Computed values

1. Mn2BaO3 in Immm, No. 71: r²SCAN largest atomic moment 3.92 μB, magnetisation 0.00 T, lead of parallel spins over the best other order -129 meV per magnetic atom [experiment: ordered moment = 4.7 μB (for Mn, roughly, at 3 K, by neutron diffraction, on a powder)]
2. Ni4Ta3Sr3 in R-3m, No. 166: r²SCAN (remark: the magnetic order is undecided) largest atomic moment 0.29 μB, magnetisation 0.00 T, size of the spin polarisation at Fermi level 0.00 %, lead of parallel spins over the best other order -6 meV per magnetic atom
3. Zr2MnFe3 in R-3m: r²SCAN largest atomic moment 2.88 μB, magnetisation 0.91 T, size of the spin polarisation at Fermi level 15 %, lead of parallel spins over the best other order 88 meV per magnetic atom
4. Ir2Rh4Pt3Ni3O18 in P3, No. 143: r2SCAN+U (remark: the magnetic order is undecided) largest atomic moment 1.66 μB, magnetisation 0.22 T, lead of parallel spins over the best other order 0.0 meV per magnetic atom